B-ended TiB2(0001)–NiAl(110) interface by r2SCAN+rVV10 -> work of separation 3.91 J/m², work of adhesion (at most twice the metal's surface energy) 3.91 J/m², contact angle 17 degrees, spacing 1.83 Å
Sr12Cu5In [Immm] by r2SCAN -> resistivity times mean free path along worst axis 54.1 ×10⁻¹⁶ Ω m²
tetragonal LaAgTe [P4/nmm] by r2SCAN -> calculated band gap 0.00 eV
cubic La3Sc5O12 [Ia-3d], at T = 300 K by r2SCAN -> frequency below which heat is carried in 100 nm grains (50%) 50 cm-1, frequency below which heat is carried in 100 nm grains (90%) 207 cm-1
Gd3BiO3(100) deposited on NdOCl(001) by r2SCAN+rVV10 with HSE06 band edges (remark: 4f levels left out) -> valence offset (film less substrate) 5.36 eV, conduction offset (film less substrate) 0.0422 eV
triclinic TeS [P1], n-type conduction by HSE06 with spin–orbit coupling -> Seebeck coefficient at 900 K (doping 1e+18 per cm³) -625 μV/K, Seebeck coefficient at 900 K (doping 1e+19 per cm³) -430 μV/K, Seebeck coefficient at 900 K (doping 1e+20 per cm³) -248 μV/K, Seebeck coefficient at 900 K (doping 1e+21 per cm³) -132 μV/K
hexagonal ZrRhSi [P-62m] by r2SCAN -> mean Bader basin volume (Zr) 13.4 Å³, mean Bader basin volume (Rh) 18.7 Å³, mean Bader basin volume (Si) 15.8 Å³
tetragonal YMn2SnSi [I4mm], [110] axis strained by +2%, remaining dimensions unchanged by PET-OMat-S (machine-learned potential) -> energy relative to the unstrained cell 4.077 meV/atom, uniaxial stress, positive in tension 3.441 GPa
layered hexagonal MgMoN2 by HSEsol -> formation energy -1.06 eV/atom
cubic CeIr2 [Fd-3m] by LDA -> lattice constant a 7.482 Å [observed: a = 7.581 Å (single crystal, single-crystal X-ray diffraction)]
orthorhombic lanthanum cuprate, neutral Cu vacancy, copper chemical potential at its upper limit by r2SCAN -> formation energy 1.38 eV
tetragonal CrNi [P4/mmm] by HISS -> lowest optical phonon at the zone centre (negative if imaginary) 179.9 cm⁻¹